DFT results

Crystal & Symmetry & Functional & Remark & ΔH$_f$ [eV per atom] & experiment \\
\hline
TbMnB$_4$ & Pbam & DFT-r2SCAN & - & -0.7 & - \\
CsRb2AsF6 & R3 & SevenNet-0 (machine-learned potential) & - & -2.5 & - \\
LaMnAs & P4/nmm & vdW-DF-C09 & - & -0.6 & - \\
Ta4W4PtC4N3 & P-6m2 & DFT-PBEsol & - & -0.7 & - \\
BaMn$_2$PAs & I4mm & DFT-PBEsol & - & -0.7 & - \\
CaZnF5 & C2/c & PET-MAD-S 1.6 (machine-learned potential) & - & -2.9 & - \\
CsKSiTeS$_2$ & C2/m & r2SCAN+rVV10 & - & -1.2 & - \\
Sr$_2$MnRh$_3$Sb$_4$ & P$\bar{4}$m2 & DFT-r2SCAN & - & -0.7 & - \\
CsSmCdSe3 & Cmcm & DFT-PBE & - & -1.4 & - \\
TaW$_5$ & C2/m & PET-OMAD-S (machine-learned potential) & - & 0.0 & - \\
Nb$_2$ReZn & P4/mmm & BLYP & - & -0.1 & - \\
Ba$_2$GaTe$_4$ & P2$_1$/m & PET-OMat-S (machine-learned potential) & - & -1.1 & - \\
C$_6$H$_6$O$_4$ & P2$_1$/m & r2SCAN+rVV10 & - & -0.3 & - \\
GdRh2 & Fd-3m & revPBE & - & -0.7 & formation enthalpy = -196 kJ/mol (by direct synthesis calorimetry) \\
Hf4Ga2GeC & P-3m1 & DFT-HSE06 & doubtful: it includes the strain energy of another functional's geometry & -0.6 & - \\
GaAlN2 & P3m1 & DFT-r2SCAN & - & -1.1 & - \\
La6Pd3PtGe4 & C2 & DFT-r2SCAN & - & -1.0 & - \\
KCdMnCl$_5$ & C2/c & r2SCAN+U+rVV10 & - & -1.7 & - \\
ordered Cs$_{0.25}$Rb$_{0.75}$I & Cmmm & r2SCAN+rVV10 & - & -1.7 & - \\
MnAuCuAl & F$\bar{4}$3m & MACE-MPA-0 (machine-learned potential) & - & -0.2 & - \\
C12H8CdI2N4O & P21 & r2SCAN+rVV10 & - & -0.1 & - \\
Sc$_3$NiAl$_5$ & P$\bar{6}$2m & DFT-HSE06 & - & -0.6 & - \\
V$_6$IrAu & Pm$\bar{3}$ & optB88-vdW & doubtful: it includes the strain energy of another functional's geometry & -0.3 & - \\
Ta$_2$Ga & I4/mcm & DFT-r2SCAN & - & -0.3 & - \\
FrCuF5 & Immm & DFT-r2SCAN & - & -1.9 & - \\
W$_3$Al$_2$Si$_4$ & C2 & DFT-PBEsol & - & -0.4 & - \\
Pd$_4$PtInGe & P4/mmm & DFT-r2SCAN & - & -0.5 & - \\
HfB$_2$O$_5$ & I4/mcm & DFT-r2SCAN & - & -3.0 & - \\
V$_5$Rh$_4$Ir & P4/mmm & DFT-r2SCAN & - & -0.4 & - \\
Sr$_2$AuAs$_2$ & C2/m & r2SCAN+rVV10 & - & -1.1 & - \\
CaNdNi$_6$ & R3m & DFT-r2SCAN & - & -0.2 & - \\
Mg$_3$In$_2$Se$_6$ & R3 & DFT-r2SCAN & - & -1.1 & - \\